Computed values

Formula; Space group; System; Theory; Remark; Result; experiment
Cd2 F9 Sr1 Tl3; P-3m1, no. 164; -; r2SCAN; -; "average QTAIM charge of Tl 0.88 e; average QTAIM charge of Sr 1.71 e; average QTAIM charge of Cd 1.49 e; average QTAIM charge of F -0.81 e"; -
A15 Ti3Hg; Pm-3n, no. 223; -; r2SCAN; -; magnetic moment 0.00 μB per atom; -
Al3 Ta5; Cmmm, no. 65; W incorporated on the Ta sublattice (W_Ta) (site 1 of 3), 1 in every 20 substituted; HSE12; -; density of states within about 0.4 eV of the Fermi energy 0.369 states/eV per atom; -
SrMg5Bi4; P-3m1; -; HSE06 + SOC; -; intrinsic Seebeck coefficient at 900 K with DOS scattering -18 μV/K; -
Cl4 Hg1 Na1 Rb1; P21/m, no. 11; -; r2SCAN+rVV10; -; "distance to the convex hull 69 meV per atom; cohesive energy (E_coh) 2.73 eV/atom; density ρ 3.73 g/cc; formation enthalpy with spin-orbit coupling -1.596 eV/atom"; -
Co2 Fe5; I4/mmm, no. 139; -; r2SCAN; -; "lightness (L*) 78; colour parameter a* 2; CIELAB yellow-blue coordinate b* 2; CIE 1976 a,b chroma 3"; -
Cd3 Se4 Sn1; Pm-3m, no. 221; -; LDA; -; bulk modulus K 75 GPa; -
In3 Ir2 Ru1 Sc3; P-62m, no. 189; -; MS-PBEl; doubtful: it includes the strain energy of another functional's geometry; formation energy per atom -0.57 eV/atom; -
rock-salt quicklime; -; -; LDA; -; mean atomic volume 13.0 Å^3/atom; volume 13.92 Å³/atom (298 K, diffraction)
Br1 Cl3 K4; Cmmm, no. 65; -; r2SCAN+rVV10; -; "distance to the convex hull 4 meV per atom; cohesive energy (E_coh) 3.35 eV/atom; density ρ 2.26 g/cc"; -
non-crystalline Ge–As–Se (16 at.% Ge, 17 at.% As and 67 at.% Se); -; -; r2SCAN with HSE06's shift; "a learned potential made the glass; this method failed a lab check: Tauc gap, between like materials"; theoretical E_g (Tauc) 1.655 eV; -
O8 Sr2 Zr3; C2/m, no. 12; -; r2SCAN; -; theoretical band gap 4.43 eV; -